Zn3In2O6 (P1) by r2SCAN → mean Bader charge (Zn) 1.30 e, mean Bader charge (In) 1.92 e, mean Bader charge (O) -1.29 e
Co1 Ru1 Sc1 (Imma), 99Ru nuclear gamma resonance (NGR) spectrum by r2SCAN → isomer shift against Ru metal (Ru) 0.24 mm/s, quadrupole coupling (Ru) -0.16 mm/s, field gradient Vzz (Ru) -2.02 ×10²¹ V/m², field gradient's asymmetry (Ru) 0.95
Al2 As3 Ga1 (Cmc2_1), (110) surface plane, 12.0 Å slab by HSE06 → surface ionization energy 5.74 eV
Ca3 F2 Sn1 (Cmcm), hole-type charge carriers by r²SCAN with spin–orbit coupling (remark: The undoped crystal's own electrons and holes change the coefficient by 10 μV/K or more up to 10¹⁸ per cm³ at 900 K, and the second set's often at heavier doping and lower temperature too. Those values hang on the gap, and on giving electrons and holes the same relaxation time. r2SCAN usually makes a gap too narrow. HSE06 gives these bands a gap of 1.39 eV) → Seebeck coefficient at 900 K (doping 1e+18 per cm³) 540 μV/K, Seebeck coefficient at 900 K (doping 1e+19 per cm³) 552 μV/K, Seebeck coefficient at 900 K (doping 1e+20 per cm³) 358 μV/K, Seebeck coefficient at 900 K (doping 1e+21 per cm³) 180 μV/K
Ta2 V1 W3 (P4/mmm) by r2SCAN → resistivity times mean free path along worst axis 8.92 ×10⁻¹⁶ Ω m²
Sr2GaTaO6 (strontium gallium tantalate) (I4/m), Mg_Ga center by r²SCAN with HSE06 band edges → emission width at 300 K (electron capture at charge 0) 0.67 eV
Cl2 Re3 Se4 Tl1 (P-1) by r²SCAN+rVV10 → volume 23.6 Å³/atom
Pb4Zr3TiO12 (Cm) by HSE06 → volume 14.2 Å³/atom
Cr1 Fe2 Mn1 N1 (P4/mmm) by r2SCAN → states at the Fermi level per eV per atom of its element (Cr 3d) 0.91, states at the Fermi level per eV per atom of its element (Mn 3d) 0.41, states at the Fermi level per eV per atom of its element (Fe 3d) 1.46, states at the Fermi level per eV per atom of its element (N 2p) 0.081
Ag2 Se2 Sn1 Te1 (Cmc2_1) by PET-OMat-S (machine-learned potential) (remark: without LO-TO splitting) → highest zone-center phonon frequency 221 cm-1
Al1 Cu2 Ti1 (Fm-3m), (001) in-plane biaxial strain of +1.6%, no out-of-plane cell relaxation by PET-OMat-S (machine-learned potential) (remark: without LO-TO splitting) → highest zone-center phonon frequency 271 cm-1
fluorite CdF2 (Fm-3m) by vdW-DF-cx → calculated least direct gap 3.52 eV; vs experiment: smallest direct gap 8.7 eV
Ba1 Ni1 O8 Ru2 (C2/m) by r²SCAN+U → nearest neighbours (Ru–O) 1.75 Å, nearest neighbours (Ni–O) 1.98 Å, nearest neighbours (Ba–O) 2.72 Å
cubic AlAs(110) with a zinc-blende BeTe(110) overlayer by r²SCAN+rVV10 → work of separation 1.52 J/m², shortest distance across 2.23 Å, interface dipole -0.06 eV
ScHf2N3 (P-3m1) by r2SCAN → unscreened plasma energy of free electrons 7.09 eV, least unscreened plasma energy over polarisations 6.29 eV, lowest plasmon 2.81 eV, width of clear window above plasmon 0.18 eV, plasmonic quality −ε1/ε2 at 633 nm 6.7, sunlight absorbed by an opaque piece 18 %
Ag2 P2 Si1 (I-42d) by r2SCAN → strongest infrared line 509 cm-1, strongest infrared line's intensity 784 km/mol, total infrared intensity 1426 km/mol, highest polar longitudinal frequency 527 cm-1
Ta3Cr2Ru (P4/mmm) by r2SCAN → interband ε2 (0.5 eV) 42, interband ε2 (0.75 eV) 26, interband ε2 (1 eV) 19, interband ε2 (1.25 eV) 27, interband ε2 (1.5 eV) 28, interband ε2 (2 eV) 29
Y2RuO5(O2) (Pmc21) by r²SCAN+rVV10 → net magnetic moment 0.20 μB/atom
Fe3Co2 (I4/mmm) by r2SCAN → field gradient Vzz (Co) 0.01 ×10²¹ V/m²
Li2CuSb (F-43m) by r²SCAN+rVV10 → calculated least direct gap 1.50 eV
La1 S2 Te4 Y1 (Amm2) by r²SCAN+rVV10, from the Fermi surface → mean plasma frequency 6.62 eV
SiP2O7 (silicon diphosphate) (P6_3/m), hole-type charge carriers by r²SCAN with spin–orbit coupling → Seebeck coefficient at 300 K (doping 1e+18 per cm³) 721 μV/K, Seebeck coefficient at 300 K (doping 1e+19 per cm³) 524 μV/K, Seebeck coefficient at 300 K (doping 1e+20 per cm³) 329 μV/K, Seebeck coefficient at 300 K (doping 1e+21 per cm³) 156 μV/K
C6H12N10O3 (P-1) by r²SCAN with spin–orbit coupling → valence spin splitting 0.00 meV, valence spin splitting coefficient α 0.00 eV Å, conduction spin splitting 0.00 meV, conduction spin splitting coefficient α 0.00 eV Å
Li2CuO2 (dilithium cuprate) (C2/m) by HSE06 → electronic permittivity 3.62, refractive index 1.90, birefringence 0.305, reflectance below the gap 0.097, electronic polarisability 5.08 Å³ per formula unit
Cl8 Hg2 Mn1 Na1 (P-1) by r²SCAN+U+rVV10 → hole mass (at 2° from [011]) 0.74 m_e, hole mass (at 13° from [110]) 2.5 m_e, hole mass (at 7° from [1−11]) 17 m_e
MgMoO4 (C2/c), holes by r²SCAN with spin–orbit coupling → Seebeck coefficient at 900 K (doping 1e+18 per cm³) 756 μV/K, Seebeck coefficient at 900 K (doping 1e+19 per cm³) 558 μV/K, Seebeck coefficient at 900 K (doping 1e+20 per cm³) 361 μV/K, Seebeck coefficient at 900 K (doping 1e+21 per cm³) 178 μV/K
Ag7 Ca2 In12 (P-6) by r2SCAN → resistivity times mean free path along worst axis 27.0 ×10⁻¹⁶ Ω m²
Ba1 Cu1 Ir2 (R3m), under biaxial strain of -3.6% in the (0001) plane by r2SCAN → lowest optical phonon at the zone centre (negative if imaginary) 58.19 cm⁻¹
Co4 Fe5 (I4/mmm) by r2SCAN → energy of the cheapest swap of two unlike atoms 0.09 eV
Mn1 Ni6 V1 (P4/mmm) by r2SCAN → volume 11.0 Å³/atom
Al1 Br6 Mn1 (C2/m) by HSE06 → calculated band gap 1.01 eV
Al1 Cu2 Ga1 Se4 (I-4), hole-type charge carriers by r²SCAN with spin–orbit coupling (remark: The undoped crystal's own electrons and holes change the coefficient by 10 μV/K or more up to 10¹⁸ per cm³ at 900 K, and the second set's often at heavier doping and lower temperature too. Those values hang on the gap, and on giving electrons and holes the same relaxation time. r2SCAN usually makes a gap too narrow. HSE06 gives these bands a gap of 1.73 eV) → Seebeck coefficient at 900 K (doping 1e+18 per cm³) 659 μV/K, Seebeck coefficient at 900 K (doping 1e+19 per cm³) 544 μV/K, Seebeck coefficient at 900 K (doping 1e+20 per cm³) 351 μV/K, Seebeck coefficient at 900 K (doping 1e+21 per cm³) 177 μV/K